DFT results

When GeSi3 [P3m1] (-2% equibiaxial strain in (0001)) is calculated with GW (G₀W₀@PBE), the theoretical smallest direct gap is 1.637 eV.
We ran GW (G₀W₀@PBE) on wurtzite gallium nitride [P63mc] (sheared by +4.5% between the [1-100] and [0001] axes) and found that its theoretical smallest direct gap is 2.941 eV. Experiment gives unstrained GaN (wurtzite, P63mc) a band gap of 3.39 eV (298 K).
When BN (boron nitride) [F-43m] (-0.5% equibiaxial strain in (111)) is calculated with HSE06@PBE, the theoretical smallest direct gap is 10.54 eV. In the lab, BN (hexagonal (layered), P63/mmc) shows a smallest direct gap of 6.42 eV (film, 300 K, photocurrent excitation spectroscopy).
We ran HSE06@PBE on YIn2AlO6 [R3] (+0.8% [0001] uniaxial strain) and found that its theoretical smallest direct gap is 3.939 eV.
When alpha-quartz silica [P3121] is calculated with GW (G₀W₀@PBEsol), the theoretical smallest direct gap is 9.180 eV. When SiO2 (P42/mnm) is measured, the optical gap is 8.75 eV (single crystal, 290 K, optical absorption threshold).
We ran rev-vdW-DF2 on a 2D sheet of SnSb2Te4 (bilayer, 180° twist, Te on top of Sb) and found that its theoretical smallest direct gap is 0.390 eV.
When MgZn3O4 [P3m1] (+1% biaxial strain in the (0001) plane, other dimensions held) is calculated with LDA, the theoretical smallest direct gap is 1.388 eV. Experimentally, Mg0.25Zn0.75O (alloy, wurtzite, P63mc) has a band gap of 3.8 eV (film, 300 K, optical absorption).
We ran PBE0 on antifluorite Li2Se [Fm-3m] (+1% biaxial strain in the (111) plane) and found that its theoretical smallest direct gap is 5.026 eV.
When LiBrF [I4/mmm] is calculated with B3LYP, the theoretical smallest direct gap is 2.311 eV.
When HfSiC2 [R3m] (+0.5% equibiaxial strain in (0001)) is calculated with HSE06@PBE, the theoretical smallest direct gap is 2.136 eV.
When defect chalcopyrite CdGa2Se4 [I-4] is calculated with PBE0, the theoretical smallest direct gap is 3.077 eV. When it is measured, the smallest direct gap is 2.32 eV (thiogallate, 300 K, allowed transition, optical).
We ran HSE06@PBE on K3As (potassium arsenide) [P63/mmc] and found that its theoretical smallest direct gap is 0.806 eV.